TaSn (P6/mmm, hexagonal) by DFT (r2SCAN) => resistivity from phonons at 300 K (in the basal plane) 25.61 μΩ cm, resistivity from phonons at 300 K (along c) 87.21 μΩ cm, electron-phonon coupling constant λ 0.322, electrons' mean free path at 300 K 6.682 nm
VMnC (Pmn21, orthorhombic) by DFT (r2SCAN) => largest atomic moment 2.06 μB, magnetisation 0.00 T, size of the spin polarisation at Fermi level 0.00 %, lead of parallel spins over the best other order -15.7 meV per magnetic atom
ordered Mo2Sn0.5Ge0.5C (P-6m2, hexagonal) by DFT (r2SCAN) => electrons per atom (filled shells, Ge 4s) 1.4, band centre from the Fermi level (filled shells, Ge 4s) -9.44 eV, electrons per atom (filled shells, Ge 4p) 2.7, band centre from the Fermi level (filled shells, Ge 4p) -3.87 eV, electrons per atom (filled shells, C 2p) 3.1, band centre from the Fermi level (filled shells, C 2p) -5.59 eV
caesium metagermanate (100) surface (Cmcm, orthorhombic) by DFT (r2SCAN) => surface energy 0.16 J/m²
YCu6Si2 (P4/mmm), (112) surface by PET-MAD, on structures that it relaxed and DFT didn't (remark: on (112), O next to Y, H to Si and Y) => barrier to splitting adsorbed H2O by a learned potential, which relaxed the structures 0.52 eV, transition-state energy for splitting H2O by a learned potential, which relaxed the structures -0.47 eV
RhPd2Au (R-3m) by DFT (r2SCAN) => log moment slope with log volume 1.48, hydrostatic bulk modulus 182 GPa
Bi2GeO5 (Cm, monoclinic) by DFT (r2SCAN) => theoretical least direct gap 2.76 eV, theoretical band gap with spin-orbit coupling 2.05 eV; vs measured: Bi2GeO5 (orthorhombic, Cmc21): optical gap 3.35 eV (powder, nanostructure, from absorption edge near 370 nm, nanosheet microflowers, UV-vis diffuse reflectance)
lanthanum tritelluride (Cmcm, orthorhombic) by rev-vdW-DF2 => volume 32.1 Å³ per atom
Sc3NiC4 (Immm, orthorhombic) by DFT (r2SCAN) => volume 11.1 Å³ per atom
Ti5Ta (Cmmm, orthorhombic) by PET-OMat-S (machine-learned potential) => lowest optical phonon at the zone centre (negative if imaginary) -95.18 cm⁻¹
IrSbTe (P21/c) by revTPSS => density of states within about 0.4 eV of the Fermi level 0.078 states/eV per atom
Ni3Sb (P63/mmc, hexagonal) by HSE12 => density of states within about 0.4 eV of the Fermi level 0.397 states/eV per atom, highest zone-centre vibration of the computed cell 260.1 cm⁻¹
BaAsF (Cmcm, orthorhombic) by DFT (LDA) (remark: doubtful) => density of states within about 0.2 eV of the Fermi level 0.168 states/eV per atom
Nb3SeS3 (P63/m, hexagonal) by r2SCAN+rVV10 => density 5.30 g/cm³, energy above competing phases 43 meV/atom, cohesive energy 5.78 eV/atom, states at Fermi level 0.43 per eV per atom
rutile hafnium(IV) oxide, interstitial O, at the chemical potential limit most favorable to the defect by r2SCAN with HSE06 band edges => formation energy with Fermi level at valence band top (charge 0) 2.75 eV, formation energy with Fermi level at valence band top (charge -2) 7.00 eV
corundum-type chromium sesquioxide, at the r2SCAN+U geometry by LC-ωPBE => theoretical least direct gap 10.21 eV; vs measured: Cr2O3 (corundum, R-3c): smallest direct gap 3.2 eV (film, 300 K, UV-Vis-IR absorption)